Calculated properties

1. delta-Y2S3 [#11], r2SCAN-optimized structure: PBE0 calculated smallest direct band-gap energy E_g,dir 3.08 eV; vs expt.: band gap = 2.58 eV (monoclinic)
2. SrCaSi [#62]: HSE06 calculated smallest direct band-gap energy E_g,dir 0.82 eV
3. KInGa2Br8 [#147]: r2SCAN+rVV10 calculated smallest direct band-gap energy E_g,dir 3.06 eV
4. RuSi0.375Ge0.625 [#198], random-alloy phase: HSE06 calculated smallest direct band-gap energy E_g,dir 0.76 eV, calculated E_g bowing factor 0.13 eV
5. Rb2TaBr4F2 [C2/m]: HSE06 calculated smallest direct band-gap energy E_g,dir 2.57 eV
6. CaCrO3 [Pnma]: r2SCAN+U calculated smallest direct band-gap energy E_g,dir 0.81 eV
7. C10H14N8NiO2 [#12]: HSE06 calculated smallest direct band-gap energy E_g,dir 5.25 eV
8. CaGeN2 [#29]: HSE06 calculated smallest direct band-gap energy E_g,dir 3.81 eV, calculated SOC-corrected band gap 3.80 eV
9. AgGaO(SO4) [#15]: HSE06 calculated smallest direct band-gap energy E_g,dir 4.05 eV, calculated SOC-corrected band gap 3.88 eV
10. Tb2ZrS5 [Pnma]: HSE06 (remark: 4f levels left out) calculated smallest direct band-gap energy E_g,dir 1.97 eV
11. Li4HfRuO6 [#5]: r2SCAN calculated smallest direct band-gap energy E_g,dir 0.26 eV, calculated SOC-corrected band gap 0.28 eV
12. Sm2Ti2O5S2 [I4/mmm], on the r2SCAN structure: DD-RSH-CAM (remark: 4f levels left out) calculated smallest direct band-gap energy E_g,dir 2.70 eV; vs expt.: band gap = 2.13 eV
13. C10H10F2O6 [#2]: HSE06 calculated smallest direct band-gap energy E_g,dir 6.15 eV, calculated SOC-corrected band gap 6.09 eV
14. Ni4Mo4O17(O2) [#1]: HSE06 calculated smallest direct band-gap energy E_g,dir 2.19 eV
15. CaNi(CO3)2 [R-3]: r2SCAN+U calculated smallest direct band-gap energy E_g,dir 4.44 eV
16. Ba2CuZnO4 [P4/mmm]: r2SCAN calculated smallest direct band-gap energy E_g,dir 1.27 eV
17. C11H22INO2 [#4]: HSE06 calculated smallest direct band-gap energy E_g,dir 5.68 eV, calculated SOC-corrected band gap 5.46 eV, calculated lowest direct energy gap with spin–orbit effects 5.46 eV
18. AgAlSi2AsP3 [#1]: HSE06 calculated smallest direct band-gap energy E_g,dir 1.78 eV, calculated SOC-corrected band gap 1.73 eV
19. Tm2S3 [#206], r2SCAN-optimized structure: G0W0@HSE06 (remark: 4f levels left out) calculated smallest direct band-gap energy E_g,dir 4.05 eV
20. Mg2NiTa2O8 [#15]: HSE06 calculated smallest direct band-gap energy E_g,dir 5.30 eV, calculated SOC-corrected band gap 4.91 eV
21. LiCd2InS4 [#12]: HSE06+D3 calculated smallest direct band-gap energy E_g,dir 2.34 eV, mass density 4.37 g/cm³
22. C4H12CuN8 [#2]: HSE06 calculated smallest direct band-gap energy E_g,dir 3.03 eV
23. TiMo6S8 [#1]: HSE06 calculated smallest direct band-gap energy E_g,dir 0.88 eV, calculated SOC-corrected band gap 0.75 eV
24. hexagonal Be3N2: HSE06 calculated smallest direct band-gap energy E_g,dir 6.17 eV; vs expt.: Be3N2 (Ia-3): band gap = 3.8 eV (film, ellipsometry)